Task: estimate the r2SCAN meta-GGA result for Fe2(SeO3)3 in No. 176.
Answer: a-axis length 7.930 Å and unit-cell edge length c 7.361 Å
Measurements on it find a = 7.872, c = 7.326 Å (single crystal, single-crystal X-ray diffraction).